Task: estimate the r2SCAN+rVV10 result for TiTa2NbS8 in P2/m.
Answer: density of electronic states g(E) within roughly 0.4 eV on either side of the Fermi level 0.467 states/eV per atom

Q: What does r2SCAN+rVV10 give for YOAt in P4/nmm?
A: The EFG V_zz (Y) is 8.63 ×10²¹ V/m², the η_Q(Y) is 0.00, the EFG V_zz (O) is 0.44 ×10²¹ V/m², the η_Q(O) is 0.00, the abs(C_Q) for O is 0.273 MHz and the highest nuclear quadrupole resonance frequency of oxygen is 0.082 MHz.

Q: What does PBEsol+DMFT at 600 K, paramagnetic give for NbRuSrBaO₆ in P6₃/mmc?
A: The maximum instantaneous local moment along a single axis (DMFT) is 1.28 μ_B, the maximum persistent local moment μ_loc (one Cartesian component, paramagnetic DMFT) is 0.04 μ_B and the charge gap of the paramagnetic DMFT solution is 0.2 eV.

Q: What does DFT-r2SCAN give for AlZn₂Ni₆ in P6̄2m?
A: The abs(C_Q) for Al is 4.50 MHz and the highest nuclear quadrupole resonance frequency of aluminum is 1.35 MHz.

Task: estimate the r2SCAN+rVV10 result for Np₂Cl₈F in P1̄.
Answer: C24 -2.3 GPa, C25 -4.0 GPa, C26 4.7 GPa, C34 -9.7 GPa, C35 -11.4 GPa and C36 4.9 GPa

Task: estimate the DFT-r2SCAN result for Sr3Au2Ga3 in Cmcm.
Answer: mean atoms-in-molecules (AIM) charge on Sr 1.38 e, mean atoms-in-molecules (AIM) charge on Au -1.31 e and mean atoms-in-molecules (AIM) charge on Ga -0.51 e

Task: estimate the r2SCAN shifted to the HSE06 gap + spin-orbit coupling result for ScBi₂Na₃S₆ in C2/m.
Answer: calculated blueshift of the absorption onset from the bandgap 0.32 eV, direct absorption onset at α = 10 μm⁻¹ 2.43 eV, absorption coefficient at 589 nm from direct transitions 0.00 per μm and η_max of an ideal 0.5 μm thick solar cell (direct transitions only) 14.4 %

Q: What does DFT-r2SCAN give for Ni4Si in I4/m?
A: The average volume per atom is 10.4 Å³ per atom.

Q: What does r2SCAN+rVV10 give for WNa₅O₄N in Cmc2₁?
A: The modulus of rigidity is 39 GPa and the modulus of elasticity in tension is 98 GPa.

Q: What does DFT-r2SCAN give for AlRuMnMo in F4̄3m?
A: The formation enthalpy is -0.24 eV/atom.

Task: estimate the DD-RSH-CAM result for a phosphorus-site vacancy (V_P) in CdMgSi₂P₄ in I4̄.
Answer: (3+/2+) charge transition level above the VBM 0.40 eV, (3+/2+) charge transition level below the CBM 1.80 eV, (2+/1+) charge transition level above the VBM 0.41 eV, (2+/1+) charge transition level below the CBM 1.80 eV, (1+/0) charge transition level above the VBM 1.09 eV and donor ionization energy (1+/0) 1.12 eV

Q: What does DFT-r2SCAN give for tungsten digermanide in Pnma?
A: The EFG V_zz (W) is -19.3 ×10²¹ V/m² and the η_Q(W) is 0.09.

When Al0.5Ga0.5N (alloy, P63mc) is measured, the electron mobility is 33.6 cm²/(V s) (film, doped, 1.4e+18 carriers per cm³, 295 K, Hall mobility, van der Pauw Hall effect). When Al0.5Ga0.5N (alloy, wurtzite, P63mc) is measured, the hole mobility is 2.7 cm²/(V s) (film, 2.2e+17 carriers per cm³, p-type, Mg-doped, on AlN/sapphire template).
Task: estimate the PBEsol on HSE06 bands + spin-orbit coupling result for AlGaN₂ in Pmn2₁ (biaxially strained by -3% in the (001) plane).
Answer: electron mobility averaged over all directions at 300 K 821.9 cm² V⁻¹ s⁻¹, μ_n (∥ strain plane, avg., 300 K) 830.4 cm² V⁻¹ s⁻¹, μ_e,⊥(300 K) along the strain-plane normal 804.7 cm² V⁻¹ s⁻¹, hole mobility at 300 K averaged over x, y and z 77.89 cm² V⁻¹ s⁻¹, mean μ_p within the strained plane at T = 300 K 97.83 cm² V⁻¹ s⁻¹ and μ_p normal to the strained plane at 300 K 37.99 cm² V⁻¹ s⁻¹

Q: What does DFT-r2SCAN give for La6Au3N in P21/c?
A: The E above hull is 69 meV atom⁻¹, the cohesive energy E_c is 4.68 eV/atom, the mass per unit volume is 8.26 g cm⁻³ and the formation energy per atom including spin-orbit coupling is -0.834 eV/atom.

Q: What does DFT-r2SCAN give for NaErSe2 in R-3m?
A: The hole effective mass in the ab plane is 0.52 m0 and the c-axis hole mass m_h,c is 3.5 m0.

Q: What does r2SCAN + spin-orbit coupling give for holes in Cd2SnSiP4 in I-4?
A: The 300 K Seebeck coefficient when doped to 1e+18 carriers per cubic centimeter is 558 μV K⁻¹, the 300 K Seebeck coefficient when doped to 1e+19 carriers per cubic centimeter is 364 μV K⁻¹, the 300 K Seebeck coefficient when doped to 1e+20 carriers per cubic centimeter is 190 μV K⁻¹ and the 300 K Seebeck coefficient when doped to 1e+21 carriers per cubic centimeter is 70 μV K⁻¹.

Q: What does optB88-vdW give for AgZr₄Hf in P4/mmm?
A: The density of electronic states g(E) within roughly 0.2 eV on either side of the Fermi level is 1.141 states/eV per atom.

Task: estimate the DFT-PBEsol result for HfSi₄C₃Ge₂ in Cm.
Answer: calculated band gap E_g 0.00 eV

Task: estimate the HSE12s result for the KH₂N(100) surface in P2₁2₁2 (slab thickness = 9.2 Å).
Answer: calculated smallest direct gap 3.206 eV

Q: What does vdW-DF-cx give for NbWTa2Te8 in Pmm2?
A: The density of electronic states g(E) within roughly 0.4 eV on either side of the Fermi level is 0.625 states/eV per atom.

Task: estimate the DFT-r2SCAN result for RuInO₄ in P2/c.
Answer: phonon free energy F_ph(50 K) 69 meV atom⁻¹, phonon free energy F_ph(100 K) 67 meV atom⁻¹, phonon free energy F_ph(200 K) 59 meV atom⁻¹, phonon free energy F_ph(298 K) 44 meV atom⁻¹, phonon free energy F_ph(600 K) -38 meV atom⁻¹ and phonon free energy F_ph(1000 K) -202 meV atom⁻¹

Q: What does r2SCAN+rVV10 with HSE06 band edges give for Si (100) [Fd3̄m] covered by FeNi₃ (100) [Pm3̄m] (remark: this method failed a lab check: a barrier's change between two metals on one substrate)?
A: The barrier height Φ_Bn is 0.687 eV and the barrier height Φ_Bp is 0.428 eV.

Task: estimate the DFT-r2SCAN result for GaIrTi₆ in Pm3̄.
Answer: D(E_F) 0.65 per eV per atom

Task: estimate the DFT-r2SCAN result for Rh₂YLa in Amm2 (remark: metallic, and in good metals electrons carry most of the heat).
Answer: bulk modulus divided by modulus of rigidity 3.71, longitudinal speed of sound 3.91 km s⁻¹, transverse sound velocity 1.74 km s⁻¹, average speed of sound 1.96 km s⁻¹, Debye temp. 208 K and minimum lattice thermal conductivity κ_min 0.52 W m-1 K-1

Task: estimate the r2SCAN+rVV10 result for C₁₇H₁₅N₃OS in P1̄.
Answer: electron effective mass m_e* at 6° to [111̄] 4.1 m0 and electron m* at 28° relative to the a axis 5.8 m0

Task: estimate the DFT-r2SCAN result for the (110) surface of MgIrIn4 in I4/mcm (remark: on the first side of (110), C next to Ir and Mg, H to Ir).
Answer: dissociative chemisorption energy of CH₄ with fragments on neighbouring sites at the r²SCAN level 0.27 eV

Q: What does r2SCAN+U give for Cu₃Al₂Se₆O₁₈ in P2₁/c?
A: The formation enthalpy is -1.33 eV/atom.

Task: estimate the DFT-r2SCAN result for Ga₄RhNi₃La₂ in P4̄m2.
Answer: C_abs/V of a small sphere in water (400–700 nm) 20 μm²/μm³ and C_abs/V of a small sphere in water (700–1350 nm) 5.7 μm²/μm³

Task: estimate the r2SCAN+rVV10 result for Rb3SmSb2 in Ia-3.
Answer: formation enthalpy -0.75 eV/atom

Task: estimate the DFT-r2SCAN result for Ga₃Rh₄MgLa₂ in P4̄m2.
Answer: C11 163 GPa, C12 79.6 GPa, C13 98.1 GPa, C33 155 GPa, C44 20.5 GPa and C66 37.7 GPa

Q: What does r2SCAN+rVV10 with HSE06 band edges give for the BN (0001) [P6₃/mmc]/WS₂ (0001) [P6₃/mmc] heterointerface?
A: The valence band offset of BN with respect to WS₂ is -0.761 eV and the conduction band offset of BN with respect to WS₂ is 3.25 eV.

Task: estimate the DFT-HSE06 result for a nitrogen-for-oxygen substitution (N_O) in C2A in Ima2 (Wyck. 8c, x/a = 0.14, y/b = 0.06, z/c = 0.48).
Answer: (2+/0) charge transition level above the VBM 0.96 eV, (2+/0) charge transition level below the CBM 4.40 eV, acceptor ionization energy (0/1−) 1.98 eV and (0/1−) charge transition level below the CBM 3.38 eV